First-principles data

Zn2OCl2 (P-3m1) | rVV10 | second-order elastic constant C33 50.50 GPa | second-order elastic constant C44 8.06 GPa | ν_VRH 0.405
Si2Se3 (R-3m) | rVV10 | second-order elastic constant C33 43.87 GPa | second-order elastic constant C44 7.37 GPa | ν_VRH 0.327
zinc-blende GaSb (F-43m) | B3LYP | second-order elastic constant C33 76.5 GPa | second-order elastic constant C44 41.0 GPa | second-order elastic constant C66 41.0 GPa [experiment: C44 43.3 GPa (cubic, 298 K)]
wolframite InTaO4 (P2/c) | HSEsol | second-order elastic constant C33 330 GPa | second-order elastic constant C44 82.7 GPa | second-order elastic constant C66 81.9 GPa
Nb3VP4 (P3m1) | GGA-PBEsol | second-order elastic constant C33 278.8 GPa | second-order elastic constant C44 163.1 GPa | ν_VRH 0.280 | longitudinal wave velocity of the polycrystalline aggregate 7.104 km/s | isotropic aggregate VS 3.925 km/s | elastic Debye temperature θD 525.9 K
SrZrO2Te (P4mm) | GGA-PBEsol | second-order elastic constant C33 96.94 GPa | second-order elastic constant C44 17.89 GPa | ν_VRH 0.333 | longitudinal wave velocity of the polycrystalline aggregate 4.967 km/s | isotropic aggregate VS 2.486 km/s | elastic Debye temperature θD 301.3 K
Sr2Se3 (I4_1md) | GGA-PBEsol | second-order elastic constant C33 80.34 GPa | second-order elastic constant C44 12.69 GPa | ν_VRH 0.306 | longitudinal wave velocity of the polycrystalline aggregate 3.521 km/s | isotropic aggregate VS 1.860 km/s | elastic Debye temperature θD 206.3 K
CaMgGa3 (I-4m2) | HSE | second-order elastic constant C33 131.9 GPa | second-order elastic constant C44 43.30 GPa | ν_VRH 0.191 | longitudinal wave velocity of the polycrystalline aggregate 5.001 km/s | isotropic aggregate VS 3.091 km/s | elastic Debye temperature θD 367.8 K
sillenite bismuth silicon oxide | r2SCAN0 | second-order elastic constant C33 137 GPa | second-order elastic constant C44 19.6 GPa | second-order elastic constant C66 19.6 GPa [experiment: C44 25 GPa (295 K, piezoelectric resonance)]
sodium iodide (NaI) (Fm-3m) | HSE | second-order elastic constant C33 31.0 GPa | second-order elastic constant C44 7.5 GPa | second-order elastic constant C66 7.5 GPa [experiment: C44 7.26 GPa (NaCl type, single crystal)]
barium magnesium fluoride (BaMgF4) (Cmc2_1) | revPBE | second-order elastic constant C33 86.3 GPa | second-order elastic constant C44 15.4 GPa | second-order elastic constant C66 25.8 GPa
BaSr3Pd (I4mm) | GGA-PBEsol | second-order elastic constant C33 21.72 GPa | second-order elastic constant C44 9.53 GPa | direction-averaged ωp 1.834 eV | basal-plane Drude plasma energy ħω_p 1.662 eV | intraband plasma energy for polarisation parallel to the c axis 2.138 eV | (ρλ)_avg over directions 47.99 10⁻¹⁶ Ω m²
h-holmium manganite | MS2 | second-order elastic constant C33 343 GPa | second-order elastic constant C44 99.1 GPa | second-order elastic constant C66 58.3 GPa
pyrite-type platinum diarsenide | revPBE | second-order elastic constant C33 279 GPa | second-order elastic constant C44 65.0 GPa | second-order elastic constant C66 65.0 GPa
Sr3Mg4Y (P4/mmm) | GGA-PBEsol | second-order elastic constant C33 32.63 GPa | second-order elastic constant C44 23.36 GPa | ν_VRH 0.256 | longitudinal wave velocity of the polycrystalline aggregate 3.922 km/s | isotropic aggregate VS 2.246 km/s | elastic Debye temperature θD 232.2 K
Hf2PdAu3 (P4mm) | GGA-PBEsol | second-order elastic constant C33 340.1 GPa | second-order elastic constant C44 76.72 GPa | ν_VRH 0.343